{"formula": "TbMgSn (I4/mmm, Z = 4, powder X-ray diffraction)", "source": "experimental", "volume of the conventional unit cell [Å³]": 305.1}
{"formula": "CaTcO3 (Pnma, Z = 4, 293 K, diffraction)", "source": "experimental", "volume of the conventional unit cell [Å³]": 231.2}
{"formula": "NbNi2Sn (Fm-3m, Z = 4, diffraction)", "source": "experimental", "volume of the conventional unit cell [Å³]": 235.9}
{"formula": "WC (α, hexagonal, P-6m2, 2 atoms per cell)", "source": "experimental", "volume of the conventional unit cell [Å³]": 20.76}
{"formula": "Na5UH3S4O19 (P-1, Z = 2, 293 K, diffraction)", "source": "experimental", "volume of the conventional unit cell [Å³]": 801.7}
{"formula": "NdTlPd (P-62m, 9 atoms per cell, diffraction)", "source": "experimental", "volume of the conventional unit cell [Å³]": 206.3}
{"formula": "CuMn2O4 (spinel, Fd-3m, Z = 8)", "source": "experimental", "volume of the conventional unit cell [Å³]": 567.7}
{"formula": "NaTeF5 (Pnma, Z = 4, diffraction)", "source": "experimental", "volume of the conventional unit cell [Å³]": 432.3}
{"formula": "PuCo2 (Fd-3m, Z = 8, diffraction)", "source": "experimental", "volume of the conventional unit cell [Å³]": 349.2}
{"formula": "UCu2Ge2 (ThCr2Si2 type, I4/mmm, 10 atoms per cell)", "source": "experimental", "volume of the conventional unit cell [Å³]": 168.9}
{"formula": "AlP (zincblende, F-43m, 8 atoms per cell, 300 K)", "source": "experimental", "volume of the conventional unit cell [Å³]": 163.1}
{"formula": "VSbFe (MgAgAs type (half-Heusler), F-43m, Z = 4)", "source": "experimental", "volume of the conventional unit cell [Å³]": 197.4}
{"formula": "Sr4Mn3Cl2O8 (I4/mmm, 34 atoms per cell, diffraction)", "source": "experimental", "volume of the conventional unit cell [Å³]": 481.6}
{"formula": "C6H13O5N (P-1, Z = 2, 120 K, diffraction)", "source": "experimental", "volume of the conventional unit cell [Å³]": 411.7}
{"formula": "PH9N2O4 (P21/c, Z = 4, diffraction)", "source": "experimental", "volume of the conventional unit cell [Å³]": 545.2}
{"formula": "Zn4B6O13 (I-43m, 46 atoms per cell)", "source": "experimental", "volume of the conventional unit cell [Å³]": 416.8}
{"formula": "CdH14C5N2Cl4 (P212121, 104 atoms per cell, 291 K, diffraction)", "source": "experimental", "volume of the conventional unit cell [Å³]": 1203}
{"formula": "HgTe (cF8, F-43m, Z = 4)", "source": "experimental", "volume of the conventional unit cell [Å³]": 268.3}
{"formula": "Y6Al4Pt13 (Im-3m, Z = 2, 293 K, diffraction)", "source": "experimental", "volume of the conventional unit cell [Å³]": 841.8}
{"formula": "La2C2N4O (C2/c, 36 atoms per cell, diffraction)", "source": "experimental", "volume of the conventional unit cell [Å³]": 498.9}
{"formula": "Ho3Si3O10F (P21/c, Z = 4, diffraction)", "source": "experimental", "volume of the conventional unit cell [Å³]": 836.6}
{"formula": "ErRu2Ge2 (CeAl2Ga2 type, I4/mmm, Z = 2)", "source": "experimental", "volume of the conventional unit cell [Å³]": 173.8}
{"formula": "DyAgGe (P-62m, Z = 3, single crystal, single-crystal X-ray diffraction)", "source": "experimental", "volume of the conventional unit cell [Å³]": 183.6}
{"formula": "Ca4IrO6 (R-3c, hexagonal axes, 66 atoms per cell, 293 K, diffraction)", "source": "experimental", "volume of the conventional unit cell [Å³]": 830.9}